r2SCAN+U predicts that Cs3F9W2 (space group R3m) has a magnetisation of 0.00 T and a lead of parallel spins over the best other order of -182 meV per magnetic atom.
DFT-r2SCAN predicts that CeCoGe (space group P4/nmm) has a magnetisation of 0.04 T and a size of the spin polarisation at Fermi level of 43 %.
DFT-r2SCAN predicts that LaMnSbO (space group P4/nmm) has a magnetisation of 0.00 T.
DFT-r2SCAN gives CuFe2O4 (space group Cm) a magnetisation of 0.46 T, a size of the spin polarisation at Fermi level of 23 % and a lead of parallel spins over the best other order of -182 meV per magnetic atom. Experimentally, CuFe2O4 (phase not stated) has a saturation magnetisation of 0.17 T (298 K).
r2SCAN+U+rVV10 gives NiMn12Cl21F5 (space group P1) (remark: the magnetic order is undecided) a magnetisation of 0.86 T.
r2SCAN+U gives Ba2MnO6Tc (space group R-3m) a magnetisation of 0.00 T.
DFT-HSE06 gives KNbO6PbTc (space group F-43m) a magnetisation of 0.00 T.
r2SCAN+U gives Mn3O4 (space group I41/amd) a magnetisation of 0.00 T and a lead of parallel spins over the best other order of -44 meV per magnetic atom. Experimentally, it has a saturation magnetisation of 0.274 T (body-centred tetragonal, 0 K).
r2SCAN+U predicts that Ni3TeO6 (space group P1) (remark: the magnetic order is undecided) has a magnetisation of 0.00 T.
DFT-r2SCAN predicts that Ca2MoNbO6 (space group P21/c) has a magnetisation of 0.00 T and a lead of parallel spins over the best other order of -67.6 meV per magnetic atom.
r2SCAN+U predicts that F4Fe (space group P21/c) has a magnetisation of 0.00 T and a lead of parallel spins over the best other order of -14.9 meV per magnetic atom.
DFT-r2SCAN predicts that B6Ca3Co7Ni2 (space group Cmmm) has a magnetisation of 0.05 T, a size of the spin polarisation at Fermi level of 5 % and a lead of parallel spins over the best other order of -8 meV per magnetic atom.
r2SCAN+U predicts that Ca3Co2O6 (space group C2/c) has a magnetisation of 0.00 T and a lead of parallel spins over the best other order of -1 meV per magnetic atom. Measurements on Ca3Co2O6 (Ca3Co2O6-type chain structure, R-3c) find a saturation moment per atom of 0.4364 μB (magnetization).
DFT-r2SCAN gives Heusler Rh2MnSn (space group Fm-3m) a magnetisation of 0.96 T, a size of the spin polarisation at Fermi level of 64 % and a lead of parallel spins over the best other order of 38 meV per magnetic atom. Experimentally, Rh2MnSn (Fm-3m) has a saturation moment per atom of 0.775 μB (L2_1).
DFT-r2SCAN gives double perovskite Ca2FeO6Os a magnetisation of 0.21 T.
r2SCAN+U predicts that CrFe3O6 (space group Pc) has a magnetisation of 0.00 T and a lead of parallel spins over the best other order of -197 meV per magnetic atom.
r2SCAN+U predicts that FeNa3O4 (space group I-42m) has a magnetisation of 0.30 T and a lead of parallel spins over the best other order of 5.6 meV per magnetic atom.
r2SCAN+U predicts that CuMnF4 (space group P2/c) has a magnetisation of 0.65 T and a lead of parallel spins over the best other order of -49 meV per magnetic atom.
r2SCAN+U gives Co3La4O10 (space group I4/mmm) a magnetisation of 0.28 T, a size of the spin polarisation at Fermi level of 100 % and a lead of parallel spins over the best other order of 5 meV per magnetic atom.
DFT-r2SCAN gives Li2CoGe (space group F-43m) a magnetisation of 0.00 T, a size of the spin polarisation at Fermi level of 0.0 % and a lead of parallel spins over the best other order of -102.6 meV per magnetic atom.
r2SCAN+rVV10 predicts that Eu(OH)3 (space group P-1) (remark: the magnetic order is undecided) has a magnetisation of 1.10 T and a lead of parallel spins over the best other order of 1 meV per magnetic atom.
r2SCAN+U predicts that CoFe2MnO6 (space group R3) has a magnetisation of 0.47 T and a lead of parallel spins over the best other order of -79 meV per magnetic atom.
DFT-r2SCAN predicts that CoGaRh2 (space group Fm-3m) has a magnetisation of 0.66 T and a size of the spin polarisation at Fermi level of 87 %.
DFT-r2SCAN gives Na2O6OsTa (space group P21/c) a magnetisation of 0.00 T, a size of the spin polarisation at Fermi level of 0.0 % and a lead of parallel spins over the best other order of -170 meV per magnetic atom.